| Compound | Symmetry | System | observed | Functional | Remark | Result |
|---|---|---|---|---|---|---|
| Ba<sub>2</sub>GeO<sub>6</sub>Si | P2<sub>1</sub>, monoclinic | - | - | MACE-MPA-0 (machine-learned potential) | - | bulk modulus 51 GPa |
| CsKZnSn | Amm2, orthorhombic | Rb incorporated on the K sublattice, substitution level 1/8 | - | HSE12 | - | calculated maximum bandgap in the neighbourhood of the Fermi energy 0.954 eV; calculated energy separation between the highest filled and lowest empty states 0.954 eV |
| Pb2HgO2IBr | Cm | - | - | r2SCAN+rVV10 shifted to the HSE06 gap | - | n(0) 2.40; clamped-ion dielectric permittivity ε(∞) 5.74; index of refraction at 589 nm 2.53; Δn(λ → ∞) 0.156; optical birefringence at 589 nm 0.191; V<sub>d</sub> 13 |
| DyO<sub>6</sub>RhSr<sub>3</sub> | R-3c, rhombohedral | - | - | DFT-r2SCAN | - | wavenumber of the most intense infrared band 486 cm-1; band strength A of the most intense IR absorption 1438 km/mol; total IR intensity 6449 km/mol; largest ω<sub>LO</sub> among the polar modes 598 cm-1 |
| CaMn2SnO6 | R3 | - | - | r2SCAN+U | - | bandgap pressure coefficient α<sub>P</sub> -27.7 meV/GPa; calculated band-gap deformation potential dE_g/d ln V 3.94 eV; calculated hydrostatic deformation potential of the lowest direct gap (dE/d ln V) 4.54 eV; volume dependence of the magnetic moment, ∂ln m/∂ln V 0.14; bulk modulus of elasticity 142 GPa |
| Cu<sub>3</sub>GeLa | Cmcm, orthorhombic | - | - | DFT-r2SCAN | - | intraband plasma frequency 3.59 eV; rms electron group velocity at E<sub>F</sub> 4.64 ×10⁵ m/s; product of resistivity and mean free path 19.0 ×10⁻¹⁶ Ω m²; minimum plasma energy ħω_p 3.24 eV; plasma frequency along the direction where it is highest 3.79 eV; resistivity–mean free path product along the best axis 17.1 ×10⁻¹⁶ Ω m² |
| LaGeTe3 | P21/c | - | - | r2SCAN+rVV10 | - | La 5d orbital occupancy per atom 1.8; La 4f orbital occupancy per atom 0.2; occupied La 4f band center relative to the valence band maximum -1.29 eV; Ge 4s orbital occupancy per atom 1.4; occupied Ge 4s band center relative to the valence band maximum -9.16 eV; Ge 4p orbital occupancy per atom 2.5 |
| galena (PbS) | Fm-3m | - | highest zone-centre phonon = 65.04 cm⁻¹ (300 K, zone-centre TO phonon) | HSEsol | without LO-TO splitting | top zone-centre optical mode 59 cm-1 |
| Ag<sub>6</sub>CaSr<sub>5</sub> | Immm, orthorhombic | - | - | DFT-r2SCAN | - | CIELAB lightness L* 73; a* (CIELAB colour) -5; b* coordinate in CIELAB colour space -8; C* 10 |
| In<sub>2</sub>PdRh | Fm-3m, cubic | - | - | DFT (LDA) | - | heat of formation -0.47 eV atom⁻¹ |
| CrHf<sub>2</sub>In | P4/mmm, tetragonal | - | - | DFT-r2SCAN | - | minimum Hf–Cr interatomic distance 2.78 Å; minimum Hf–In interatomic distance 3.06 Å |
| SrGa2Si2O8 | C2/c | P on Si's site, site 8f at 0.08 0.14 0.51, in the growth that favours it most | - | r2SCAN with HSE06 band edges | - | defect formation energy with E<sub>F</sub> halfway between the VBM and CBM -0.26 eV |
| SrO2 | I4/mmm | - | formation enthalpy = -633.4 kJ/mol (298 K) | HSEsol | - | heat of formation -2.00 eV atom⁻¹ |
| GeSY<sub>2</sub> | I4<sub>1</sub>/amd, tetragonal | - | - | DFT-r2SCAN | - | minimum Y–Ge interatomic distance 2.86 Å; minimum Y–S interatomic distance 2.86 Å |
| AlGeRe | I4mm, tetragonal | temperature: 300 K | - | DFT-r2SCAN | - | frequency at which the normalised accumulated lattice thermal conductivity for 100 nm crystallites reaches 50% 116 cm-1; frequency at which the normalised accumulated lattice thermal conductivity for 100 nm crystallites reaches 90% 180 cm-1 |
| a-Si<sub>0.54</sub>Ca<sub>0.37</sub>B<sub>0.09</sub>O<sub>0.744</sub>N<sub>0.561</sub> | - | - | - | r2SCAN+rVV10 | a learned potential made the glass | mean bond length 2.043 Å; ΔE<sub>form</sub> -2.287 eV atom⁻¹ |
| Cmc21 Sr2Nb2O7(010) on P4/nmm SnO(001) | - | - | - | r2SCAN+rVV10 | - | W<sub>sep</sub> 0.35 J m-2; shortest interatomic distance across the interface 3.51 Å; dipole potential step across the interface 0.05 eV |
| Li0.25Ag0.75TaO3 | R3c | random alloy | - | DFT-HSE06 | - | band gap to the lowest conduction state at the zone centre (Γ) 3.87 eV; energy of the lowest conduction band near the k-point (0.01, 0.03, 0.47) above the valence-band top 4.11 eV |
| Mg4AuSn | I422 | - | - | DFT-HSE06 | - | bulk modulus 53 GPa |
| Pd3Te8 | R-3 | - | - | DFT-r2SCAN | - | bulk modulus 65 GPa |
| YCoZn4 | F-43m | - | - | MACE-MPA-0 (machine-learned potential) | - | bulk modulus 104 GPa |
| Zr8C4N3 | C2/m | - | - | DFT-r2SCAN | - | N_4d(E<sub>F</sub>) of Zr in states/(eV·Zr atom) 0.35; N_2p(E<sub>F</sub>) of C in states/(eV·C atom) 0.11; N_2p(E<sub>F</sub>) of N in states/(eV·N atom) 0.088 |
| BaCu4SeS2 | P4/mmm | - | - | DFT-r2SCAN | - | minimum Cu–S interatomic distance 2.34 Å; minimum Cu–Se interatomic distance 2.55 Å; minimum Ba–S interatomic distance 3.29 Å |
| Ba3Pt2ZrO9 | P63/mmc | holes | - | r2SCAN with spin–orbit coupling | - | 300 K Seebeck coefficient when doped to 1e+18 carriers per cubic centimeter 713 μV K⁻¹; 300 K Seebeck coefficient when doped to 1e+19 carriers per cubic centimeter 515 μV K⁻¹; 300 K Seebeck coefficient when doped to 1e+20 carriers per cubic centimeter 317 μV K⁻¹ |